Bismuth's first electron affinity is 0.94 eV. What is the first electron affinity of astatine? It is 2.42 eV. Radon has no positive first electron affinity: its atomic anion is unbound. Thorium has a first electron affinity of 0.61 eV.